Compound & Space group & Case & Method & Remark & Result & measured \\
\hline
Sr2RuIrO6 & No. 148 & - & r²SCAN & - & formation enthalpy -1.9 eV atom⁻¹ & - \\
alpha-BaAl2Ge2 & - & - & r²SCAN+SOC & The undoped crystal's own electrons and holes change the coefficient by 10 μV/K or more up to 10²⁰ per cm³ at 300 K, up to 10²⁰ at 600 K and up to 10²⁰ at 900 K, and the second set's often at heavier doping and lower temperature too. Those values, of which some even have their sign reversed, hang on the overlap, and on giving electrons and holes the same relaxation time. r2SCAN can close a real gap. HSE06 gives these bands no gap & σ/τ (undoped, 300 K) 10 ×10¹⁸ per Ω m s; σ/τ (undoped, 600 K) 13 ×10¹⁸ per Ω m s; σ/τ (undoped, 900 K) 18 ×10¹⁸ per Ω m s & - \\
samarium(III) phosphate (SmPO4) & No. 180 & - & r²SCAN+rVV10 & - & volume per atom 15 A^3/atom & SmPO4 (P21/c): volume = 11.85 Å³/atom (diffraction) \\
TbAs(100) [Fm-3m]/AlF3(11-20) [R-3c] stack & - & - & r²SCAN+rVV10 & this method failed a lab check: work of separation & work per unit area to separate the interface into two free surfaces 0.86 J/m^2 & - \\
Y2ScNi2 & C2/m & - & r²SCAN & - & density of electronic states at εF 0.74 per eV per atom & - \\
Ni3IrZn4 & No. 47 & - & r²SCAN & - & rigidity modulus 74.5 GPa; E 197 GPa; Poisson ratio (ν) 0.32; calculated density 10.8 g/cc; inverse volume compressibility 185 GPa; universal elastic anisotropy (AU) 2.4 & - \\
Rb2CaPu3O12 & No. 5 & - & r²SCAN & - & electron DOS effective mass 11 m_e; Nc at 300 K 9.7e+20 cm^-3; energy distance to the next-lowest conduction band with the same spin orientation 0.00 eV; hole effective mass 11 m_e; hole density-of-states effective mass 8.7 m_e; Nv at 300 K 6.5e+20 cm^-3 & - \\
K2Se3(100) [Cmc21]/GeAsSe(001) [Pnna] stack & - & - & r²SCAN+rVV10 & - & work per unit area to separate the interface into two free surfaces 0.18 J/m^2; smallest cross-interface atomic separation 2.80 Å; dipole potential step across the interface 0.03 eV & - \\
ordered Hf0.5Ti0.5SeTe & No. 10 & - & optB88-vdW & - & min. optical phonon freq. at Γ (imag. as negative) -109.9 1/cm & - \\
Ba3TiO5 (101) & No. 140 & half a layer of O termination above O and Ba, from the bulk band edges & HSE & - & surface electron affinity 0.8 eV & - \\
zinc orthosilicate-IV & - & - & r²SCAN & - & electric field gradient Vzz at Si 0.81 ×10²¹ V/m²; silicon electric field gradient (EFG) asymmetry parameter 0.40 & - \\
white tin (elemental tin) & - & +4.5% shear strain between [110] and [001] & mTASK & - & mean density of states in a window of roughly ±0.2 eV centred on EF 0.403 states/eV per atom; ⟨vF⟩ 14.47 10⁵ m/s & - \\
Mg2AsN3 (001) & No. 36 & - & r²SCAN & may be polar & surface energy per unit area 1.8 J/m^2 & - \\
CsCl-type TiOs & - & hole-type charge carriers & r²SCAN+SOC & The undoped crystal's own electrons and holes change the coefficient by 10 μV/K or more up to 10²¹ per cm³ at 300 K, up to 10²¹ at 600 K and up to 10²¹ at 900 K, and the second set's often at heavier doping and lower temperature too. Those values hang on the overlap, and on giving electrons and holes the same relaxation time. HSE06 gives these bands no gap & (S²σ/τ)_max at T = 300 K 0.52 ×10¹⁰ W/(m K² s); (S²σ/τ)_max at T = 600 K 2.2 ×10¹⁰ W/(m K² s); (S²σ/τ)_max at T = 900 K 4.7 ×10¹⁰ W/(m K² s) & - \\
Fd-3m Bi2Ir2O7(110) on Cmcm Fe3Al2Si4(010) & - & - & r²SCAN+rVV10 & - & work per unit area to separate the interface into two free surfaces 4.39 J/m^2; smallest cross-interface atomic separation 1.77 Å; Φ(Bi2Ir2O7) − Φ(Fe3Al2Si4) 0.209 eV & - \\
LiPaCl5 & C2/c & - & r²SCAN+rVV10 & - & electric field gradient Vzz at Li -0.029 ×10²¹ V/m²; lithium electric field gradient (EFG) asymmetry parameter 0.41; Li quadrupolar coupling magnitude 0.028 MHz; highest NQR transition frequency for Li 0.015 MHz & - \\